First-principles data

Crystal & Space group & System & Method & Remark & Result & measured \\
\hline
Ca$_{2}$IrCu$_{3}$Ge$_{4}$ & P$\bar{4}$m2 & - & DFT-r2SCAN & - & interband ε2 (0.5 eV) 48; interband ε2 (0.75 eV) 33; interband ε2 (1 eV) 36; interband ε2 (1.25 eV) 36; interband ε2 (1.5 eV) 22; interband ε2 (2 eV) 9.6 & - \\
Ba$_{9}$Y$_{2}$Si$_{6}$O$_{24}$ & R$\bar{3}$ & - & DFT-HSE06 & - & electronic permittivity 3.14; refractive index 1.77; birefringence 0.022; reflectance below the gap 0.078; electronic polarisability 64.3 Å³ per formula unit & - \\
MoPt$_{4}$ & I4/m & - & mBEEF & - & density of states within about 0.2 eV of the Fermi level 0.877 states/eV per atom & - \\
La$_{3}$Y$_{3}$In$_{2}$GaGe$_{3}$ & C2 & - & DFT-PBEsol & - & computed band gap 0.00 eV & - \\
GdMn3V4O12 & R-3 & - & r²SCAN+U & - & energy above hull 40 meV/atom; density 5.78 g/cm³ & - \\
Au$_{2}$InBi$_{2}$ & P6$_{3}$/mmc & - & MS-B86bl & - & density of states within about 0.2 eV of the Fermi level 0.338 states/eV per atom & - \\
Sr3Mg4Pd4 & Immm & - & DFT-r2SCAN & - & mean Bader charge (Sr) 1.31 e; mean Bader charge (Mg) 1.33 e; mean Bader charge (Pd) -2.31 e & - \\
Cs$_{5}$SiP$_{3}$ & Pnma & - & r²SCAN+rVV10 and r²SCAN & - & electron Frohlich coupling 3.28; electron polaron binding 66 meV; mean longitudinal polar phonon 19 meV & - \\
Rb$_{2}$TbYO$_{4}$ & P$\bar{3}$m1 & Tb on the Rb site (Tb$_\text{Rb}$), in the growth that favours it most & r²SCAN with HSE06 band edges & - & formation energy with Fermi level in mid gap 1.03 eV & - \\
CaRu$_{2}$P$_{2}$ & I4/mmm & on the lattice of CaCo2P2 & PET-OMat-S (machine-learned potential) & - & lowest optical phonon at the zone centre (negative if imaginary) 153.4 cm⁻¹ & - \\
LiI$_{2}$Br & P1 & - & r²SCAN+rVV10 & - & mean electron mass 2.50 electron masses & - \\
Cd$_{2}$HgSeTe$_{2}$ & P3m1 & - & Stillinger-Weber (force field) & - & lowest optical phonon at the zone centre (negative if imaginary) 40.25 cm⁻¹ & - \\
TiNb$_{5}$NiPt & Pmm2 & -0.75% biaxial strain in the (100) plane & MACE-MPA-0 (machine-learned potential) & - & volume 16.6 Å³ per atom & - \\
MgHgCd2Se4 & I-42m & Cd vacancy & DFT-HSE06 & further charges may be stable & transition level above valence band (+2/0) 0.58 eV; transition level below conduction band (+2/0) 1.02 eV; transition level above valence band (0/-2) 0.85 eV; transition level below conduction band (0/-2) 0.75 eV & - \\
Sr8CaP6 & R-3 & electrons & HSE06 with spin–orbit coupling & - & Seebeck coefficient at 300 K (doping 1e+18 per cm³) -448 μV/K; Seebeck coefficient at 300 K (doping 1e+19 per cm³) -254 μV/K; Seebeck coefficient at 300 K (doping 1e+20 per cm³) -95 μV/K; Seebeck coefficient at 300 K (doping 1e+21 per cm³) -22 μV/K & - \\
TiFeGe & Amm2 & - & DFT-r2SCAN & - & largest spin moment within a sphere 2.29 μB & - \\
libethenite-type Co$_{2}$(PO$_{4}$)(OH) & - & - & r²SCAN+U & - & shear modulus 40.6 GPa; Young's modulus 106 GPa; Poisson ratio 0.31; density 3.77 g/cm³; hydrostatic bulk modulus 90.2 GPa; universal anisotropy index 0.61 & - \\
Sb2Se3 & P21/c & - & r²SCAN+rVV10 & - & nearest neighbours (Sb–Se) 2.57 Å & - \\
double perovskite Ba$_{2}$ZnUO$_{6}$ & - & - & DFT-HSE06 & - & electronic permittivity 4.17; refractive index 2.04; birefringence 0.000; reflectance below the gap 0.117; electronic polarisability 18.2 Å³ per formula unit & - \\
MnSn$_{3}$ & Cmce & 119Sn Mössbauer effect & DFT-r2SCAN & - & mean isomer shift against CaSnO3 or SnO2 2.28 mm/s & - \\
FeTi$_{2}$Si$_{2}$(100) slab & P4/mbm & 12.0 Å film & rev-vdW-DF2 & doubtful: it includes the strain energy of another functional's geometry & surface energy 2.59 J/m² & - \\
KNa$_{2}$NpF$_{6}$ & R3 & - & DFT-r2SCAN & - & nearest neighbours (Na–F) 2.23 Å; nearest neighbours (Np–F) 2.31 Å; nearest neighbours (K–F) 2.61 Å & - \\
ordered HfSe$_{1.75}$S$_{0.25}$ & Cm & - & DFT (LDA) & - & volume 23.1 Å³ per atom & - \\
ordered K$_{0.5}$Na$_{0.5}$GaTi$_{2}$O$_{6}$ & P$\bar{1}$ & - & r²SCAN+rVV10 & - & energy above competing phases 44 meV/atom & - \\
ScSnF7 & P21 & - & DFT-r2SCAN & - & electronic permittivity 2.34; ionic permittivity 5.88; refractive index 1.53; birefringence 0.021; reflectance below the gap 0.044; electronic polarisability 8.76 Å³ per formula unit & - \\
cubic SrN$_{2}$O$_{6}$(100) on tetragonal ZrO$_{2}$(001) & - & - & r²SCAN+rVV10 with HSE06 band edges & - & valence offset (film less substrate) -0.46 eV; conduction offset (film less substrate) -0.37 eV & - \\
Nb$_{2}$C & Pbcn & - & DFT-r2SCAN & - & resistivity times mean free path along worst axis 27.8 ×10⁻¹⁶ Ω m² & - \\
LiPbRhF6 & P-31c & - & DFT-r2SCAN & - & mean electron mass 3.50 electron masses & - \\
NaInO$_{2}$ & R$\bar{3}$m & on the r2SCAN structure & G0W0 and the Bethe-Salpeter equation, for the lowest exciton, which may be dark or indirect & estimated for the indirect exciton, with the direct one at 3.99 eV & computed optical gap 3.91 eV & band gap 3.9 eV (rhombohedral delafossite, powder, diffuse reflectance spectroscopy) \\
Y$_{2}$MoO$_{6}$ & P4$_{2}$/mnm & - & DFT-r2SCAN & - & energy above hull 127 meV/atom; cohesive energy 6.52 eV/atom; density 5.06 g/cm³ & - \\
La2Pt6P3 & I41/amd & - & DFT-r2SCAN & - & interband ε2 (3 eV) 14; interband ε2 (5 eV) 8.3 & - \\
Cd5S3Se2 & I-4m2 & +2% uniaxial strain along [001] & DFT-HSE06 & - & lowest optical phonon at the zone centre (negative if imaginary) 38.53 cm⁻¹ & - \\